DFT results

crystal, space group, system, method, remark, result, lab value
strontium metavanadate, C2/m, Mo_{V}, DD-RSH-CAM, "The perfect crystal gains by a distortion that a defect or a carrier set off in another calculation, so it is probably unstable at 0 K, and these numbers are for the undistorted form", transition level above valence band (+1/0) 2.96 eV; transition level below conduction band (+1/0) 2.34 eV, -
Ta2FePtSn2, I-42d, absolute temperature 300 K, r2SCAN, -, frequency below which heat is carried in 100 nm grains (50%) 71 cm-1; frequency below which heat is carried in 100 nm grains (90%) 140 cm-1, -
Zn (0001)–HfO2 (001) (tetragonal zirconia structure) interface, -, -, r²SCAN+rVV10 with HSE06 band edges, -, electron barrier 1.28 eV, -
SnS, Im-3, -, r²SCAN+rVV10, -, volume 29.1 Å³/atom, SnS (Pnma): volume 24.19 Å³/atom (diffraction)